Task: estimate the r2SCAN meta-GGA result for rock-salt rubidium bromide.
Answer: electron effective mass 0.39 electron masses

Q: What does r2SCAN meta-GGA give for Zr3Ta2Si3C (P63/mcm)?
A: The calculated band gap is 0.0 eV.

Task: estimate the r2SCAN+rVV10 result for LuCl$_3$ (lutetium(III) chloride) (Fm$\bar{3}$m).
Answer: lowest optical vibration at Γ -98 cm⁻¹ and highest vibration at Γ, with the longitudinal shift 278 cm⁻¹

Q: What does HSE06 hybrid DFT give for RbPO$_3$ (rubidium polyphosphate) (R3m)?
A: The calculated least direct gap is 6.53 eV, the density is 2.64 g/cm³ and the energy above competing phases is 34 meV/atom.

Q: What does vdW-DF-cx give for TaWMoRu (F$\bar{4}$3m)?
A: The formation energy is -0.1 eV per atom.

Q: What does PET-OMat-S (machine-learned potential) give for the (11-20) surface of In2PSb (P3m1) (8.7 Å film)?
A: The surface energy is 0.3 J/m².

Q: What does DFT (PBEsol) give for PtTe (P-6m2) (on the lattice of ZrTe)?
A: The density of states within about 0.2 eV of the Fermi level is 0.682 states/eV per atom, the mean Fermi velocity is 4.940 10⁵ m/s, the Drude plasma energy (mean over directions) is 5.647 eV, the Drude plasma energy (in the basal plane) is 5.424 eV, the Drude plasma energy (along c) is 6.068 eV and the resistivity times mean free path, ρλ (mean over directions) is 9.677 10⁻¹⁶ Ω m².

Q: What does r2SCAN meta-GGA give for La$_2$Ga$_3$Ge$_4$ (Cmce)?
A: The magnetic moment is 0.0 μB per atom.

Q: What does r2SCAN+D4 give for 2H-tungsten telluride?
A: The density is 9.38 g/cm³ and the energy above competing phases is 31 meV/atom.
In experiments on WTe2 (Pmn21), the density is 9.4 g/cm³.

Q: What does HSE06 hybrid DFT give for SrZnSn$_2$O$_6$ (C2/m)?
A: The magnetic moment is 0.0 μB per atom.

Q: What does r2SCAN linear response give for Sr$_2$NbMoO$_6$ (I4/m) (transition: Néel)?
A: The Curie-Weiss temperature by linear response is -898 K.

Q: What does r2SCAN meta-GGA give for CoNi2Cu (P4/mmm)?
A: The formation energy is 0.0 eV per atom.

Q: What does r2SCAN+rVV10 give for elpasolite Cs$_2$NaLuF$_6$?
A: The density is 5.46 g/cm³, the energy above competing phases is -35 meV/atom and the cohesive energy is 4.90 eV/atom.

Q: What does AM05 give for half-Heusler HfPtGe (+2.4% [001] uniaxial strain, lateral dimensions fixed) (remark: doubtful)?
A: The electron effective mass is 0.28 electron masses.

Q: What does PW91 give for PtCu$_2$Al (Fm$\bar{3}$m)?
A: The volume is 14 Å³ per atom.

Task: estimate the r2SCAN+U result for AlMoO$_4$ (P$\bar{1}$).
Answer: bulk modulus 230 GPa

Task: estimate the a calculation of effective masses (r2SCAN on HSE06's structure, without spin-orbit coupling) result for Ag2Ga2Se3S (C2).
Answer: hole mass in the lightest direction 0.36 mₑ, hole mass in the heaviest direction 1.34 mₑ, holes' distance to the next band at their edge 0.24 eV, electrons' least distance to the next band, among the states near their edge 1.83 eV, holes' least distance to the next band, among the states near their edge 0.17 eV and mean mass of the heavier carrier in r2SCAN 0.66 mₑ

Q: What does r2SCAN meta-GGA give for Li2ZnF4 (R-3)?
A: The density is 2.87 g/cm³, the energy above competing phases is 66 meV/atom and the cohesive energy is 4.02 eV/atom.

Q: What does PBEsol+DMFT at 600 K with a fixed double counting give for FeBe$_4$Al (F$\bar{4}$3m) (double counting: fixed, kelvin: 600)?
A: The magnetic ions' share of the states at the poorer edge of the gap by DMFT, taken as 0 if there is no gap or a wide band sets it is 0.0 %.

Task: estimate the DFT (PBEsol) result for silver subfluoride (Ag$_2$F) (P$\bar{3}$m1).
Answer: density of states within about 0.2 eV of the Fermi level 0.124 states/eV per atom, shear modulus (Hill average) 23.38 GPa, Young's modulus (Hill average) 65.34 GPa, elastic constant C11 129.3 GPa, elastic constant C12 73.29 GPa and elastic constant C13 90.85 GPa

Task: estimate the r2SCAN+U result for NaCa$_2$Fe$_2$O$_5$ (C2).
Answer: volume 12 Å³ per atom

Q: What does DFT (PBE) give for rutile (titania)?
A: The formation energy is -3.0 eV per atom.
Experimentally, it has a formation enthalpy of -945 kJ/mol (rutile, 298.15 K).

Task: estimate the r2SCAN meta-GGA result for YCu$_2$Al (Fm$\bar{3}$m).
Answer: formation energy -0.4 eV per atom

Q: What does DFT-LDA give for YNiSb (F$\bar{4}$3m) (+3% [001] uniaxial strain, lateral dimensions fixed)?
A: The energy relative to the unstrained cell is 11.35 meV/atom and the uniaxial stress, positive in tension is 5.985 GPa.

Task: estimate the r2SCAN meta-GGA result for CuNi$_3$O$_4$ (Pm$\bar{3}$m).
Answer: formation energy -1.0 eV per atom

Task: estimate the r2SCAN, averaged at 300 K result for tetragonal CsAuI$_3$ (I4/mmm).
Answer: mean hole mass 0.284 mₑ

Q: What does DFT (PBE) give for Na4Al3I13 (R3m)?
A: The magnetic moment is 0.0 μB per atom.

Task: estimate the PBE0 result for half-Heusler HfNiSn (F-43m).
Answer: calculated smallest direct gap 2.182 eV

Task: estimate the r2SCAN meta-GGA result for Ta3VC2 (P3m1).
Answer: formation energy -0.7 eV per atom

Task: estimate the DFT (PBEsol) result for B$_2$AsSb (R3m) (+3% isotropic strain within the (11$\bar{2}$0) plane).
Answer: volume 17 Å³ per atom

Q: What does r2SCAN meta-GGA give for La2Co2O5 (Pmc21)?
A: The density is 6.44 g/cm³, the energy above competing phases is 65 meV/atom and the cohesive energy is 6.01 eV/atom.

Task: estimate the the RPA on the volume (on PBEsol's orbitals) result for CsH (caesium hydride) (P6$_3$/mmc).
Answer: volume by the RPA 38.08 Å³ per atom
Measurements on CsH (Fm-3m) find a volume of 32.40 Å³/atom (diffraction).